compound	unit cell volume (measured) [Å³]
Tl (P63/mmc, 2 atoms per cell, diffraction)	56.82
C8H7CuO2S (Pc, Z = 2, 293 K, diffraction)	400
CdCu3Mn4O12 (CaCu3Mn4O12 type, Im-3, Z = 2)	379
NiO (low-temperature rhombohedral, R-3m, hexagonal axes, Z = 3)	54.68
K2TcCl6 (K2PtCl6 type, Fm-3m, Z = 4)	967.4
UGaCo (Fe2P type, P-62m, Z = 3, 5 K)	151.3
Sr2V2Se3O13 (P21/c, Z = 4, 296 K, diffraction)	1209
H4Pb3C6N6O8 (C2/c, 108 atoms per cell, 293 K, diffraction)	1227
LuAl20V2 (Fd-3m, 184 atoms per cell, diffraction)	3057
CeO2 (Fm-3m, Z = 4, powder X-ray diffraction)	159.4
H2O (C2221, 24 atoms per cell, diffraction)	195.2
AlRu (Pm-3m, 2 atoms per cell, quoted from Fleischer et al.)	26.78
C5H5O2 (P-1, 48 atoms per cell, 122 K, diffraction)	435.1
KNO3 (Pnma, Z = 4, 298 K, diffraction)	319.1
TmTi2Ga4 (YbMo2Al4 type, I4/mmm, Z = 2)	242.3
RbUS2O8 (P63/mmc, Z = 2, 296 K, diffraction)	350.2
Ba2VSi2O8 (P4bm, Z = 2, diffraction)	377.8
Ca2Sb (I4mm, 12 atoms per cell, diffraction)	360.5
K3Nb2AsSe11 (Cc, Z = 4, diffraction)	1888
GeSi2N4 (alloy, Fd-3m, 56 atoms per cell, powder X-ray diffraction)	502.5
ErNiB4 (I4/mmm, 48 atoms per cell, 298 K)	478.5
NbO2 (tetragonal, I41/a, 96 atoms per cell, superstructure cell of rutile type)	1125
C9H10N2O (P-1, Z = 2, 296 K, diffraction)	405.1
Sr28In11 (Imm2, 78 atoms per cell, diffraction)	3209